Simulation summary

With DFT (LDA), we obtain for InAlP2 [P3m1] an atomic volume of 22.4 Å^3/atom.
With PBEsol on HSE06 bands + spin-orbit coupling, we obtain for SrGaGeH [P3m1] ((0001)-plane biaxial strain: +2%) a mean mobility of electrons over crystal directions at room temperature of 232.0 cm2/V·s, an average electron mobility in the strained plane at room temperature of 316.5 cm2/V·s, a μe,⊥(300 K) along the strain-plane normal of 63.08 cm2/V·s, a Tr(μh)/3 at room temperature of 409.5 cm2/V·s, a 300 K average hole mobility in the plane of the applied strain of 449.6 cm2/V·s and a mobility of holes along the normal to the strained plane at room temperature of 329.3 cm2/V·s.
Calculations on scheelite-type NaYbW2O8 [I-4] with hybrid DFT (HSE06) yield a theoretical band gap Eg of 4.27 eV.
With DFT (r2SCAN), we obtain for Mg2AuGa3 [Cmcm] a density ρ of 6.99 g/cm³, a cohesion energy of 2.75 eV atom⁻¹ and a N(EF) of 0.298 per eV per atom.
With hybrid DFT (HSE06), we obtain for Zn2BeWN4 [Pc] a theoretical band gap Eg of 3.95 eV.
With hybrid DFT (HSE06), we obtain for NaMn2CuAs2 [I4_1md] a net magnetization of 0.00 μB/atom.
Calculations on ZnCN2 [I-42d] with DFT (r2SCAN) yield a density ρ of 3.35 g/cm³, a signed distance to the hull of all other phases (positive above) of -131 meV/atom and a cohesion energy of 4.81 eV atom⁻¹.
Calculations on LiScHfS3 [P3m1] with DFT (r2SCAN) yield a formation energy from the elements of -1.84 eV atom⁻¹.
Measurements on unstrained Al (Fm-3m) find a volume of 16.60 Å³/atom (diffraction). Calculations on Al ((110)-plane biaxial strain: +0.5%) with MEAM (force field) yield an atomic volume of 16.6 Å^3/atom.
With hybrid DFT (HSE06), we obtain for Hg2WTe2O8 [C2/c] a high-frequency relative permittivity of 3.00, a min ω_opt(Γ) of 11 cm^-1 and a max. Gamma-point phonon frequency (incl. LO/TO splitting) of 967 cm^-1.
Calculations on half-Heusler TiNiSi with DFT (LDA) (remark: without LO-TO splitting) yield a highest-frequency Γ mode without LO–TO splitting of 352 cm^-1.
Calculations on BAsO3 [R3c] with DFT (r2SCAN) yield a net magnetization of 0.00 μB/atom.
Calculations on NaSrIrH6 [F-43m] with DFT (r2SCAN) yield an atomic volume of 11.5 Å^3/atom.
With r2SCAN with independent particles and HSE06's gap, at long wavelengths, we obtain for BeCO3 [Ama2] (gap: HSE06, wavelength: 589, thickness: 500) a n(0) (IPA) of 1.55 and a long-wavelength birefringence in the independent-particle approximation of 0.137.
Calculations on Na3AgSn [P-6m2] with r2SCAN+rVV10 yield a theoretical band gap Eg of 0.00 eV.
With r2SCAN+rVV10, we obtain for CsIO2F4 [P-1] a density ρ of 4.42 g/cm³, a signed distance to the hull of all other phases (positive above) of 97 meV/atom and a cohesion energy of 3.05 eV atom⁻¹.